Computed values

Within r²SCAN, CrCl3 (R-3c) is found to have an energy of formation of -1.40 eV per atom. Experiment gives CrCl3 (hexagonal) a formation enthalpy of -554.8 kJ/mol, or -1.438 eV/atom.
Sc2TcSi (Fm-3m) was studied in r²SCAN, where its energy of formation equals -0.50 eV per atom.
Ga2AlSbAs2 (I-4m2) was studied in PBE, where its energy of formation equals -0.31 eV per atom.
Within r2SCAN+rVV10, Li2BaSn (Pmmn) is found to have an energy of formation of -0.57 eV per atom.
Within r²SCAN, Na2LiP (P63/mmc) is found to have an energy of formation of -0.58 eV per atom.
Within r2SCAN+rVV10, LuRhIr2B2 (Cmmm) is found to have an energy of formation of -0.75 eV per atom.
Sc2GeF8 (Cmm2) was studied in r2SCAN+rVV10, where its energy of formation equals -3.68 eV per atom.
Within SevenNet-l3i5 (machine-learned potential), AlIn3O6 (R3) is found to have an energy of formation of -1.88 eV per atom.
TaSbO4 (Cc) was studied in r2SCAN+rVV10, where its energy of formation equals -2.46 eV per atom.
Co2FeO3F (Ima2) was studied in r2SCAN+U+rVV10, where its energy of formation equals -1.60 eV per atom.
KNaCa2(CO3)2F2 (P-3m1) was studied in HSE06, where its energy of formation equals -2.38 eV per atom.
Within r²SCAN, Ag3V5O14 (P31m) is found to have an energy of formation of -1.99 eV per atom.
Within r2SCAN+rVV10, Al3H9S2O15 (R3m) is found to have an energy of formation of -1.82 eV per atom.
Within MACE-MPA-0 (machine-learned potential), SrSi2 (P6/mmm) is found to have an energy of formation of -0.32 eV per atom. Measurements on SrSi2 (I41/amd) find a formation enthalpy of -120.9 kJ/mol (298 K, Knudsen effusion mass spectrometry and weight loss).
Within r²SCAN, Hg24Pb17Se11 (Amm2) is found to have an energy of formation of -0.26 eV per atom.
Dion–Jacobson CsCa2Nb3O10 (P4/mmm) was studied in r²SCAN, where its energy of formation equals -3.02 eV per atom.
Within rev-vdW-DF2, PbSnI4 (Pmm2) is found to have an energy of formation of -0.54 eV per atom.
Within r²SCAN, Pt3CuAl8 (I4/mmm) is found to have an energy of formation of -0.78 eV per atom.
ZnNH (P4/nmm) was studied in rev-vdW-DF2, where its energy of formation equals -0.13 eV per atom.
SmPd2Si2 (I4/mmm) was studied in r²SCAN, where its energy of formation equals -0.98 eV per atom.
La2MgSn2 (P4/mbm) was studied in r²SCAN, where its energy of formation equals -0.80 eV per atom.
Within PET-OMat-S (machine-learned potential), TiTaCo2 (P4/mmm) is found to have an energy of formation of -0.28 eV per atom.
Within WC, NaCl-type HfC is found to have an energy of formation of -1.08 eV per atom. In experiments on it, the formation enthalpy is -52.3 kcal/mol (298 K).
Within r2SCAN+rVV10, SrSb2 (P21/m) is found to have an energy of formation of -0.82 eV per atom.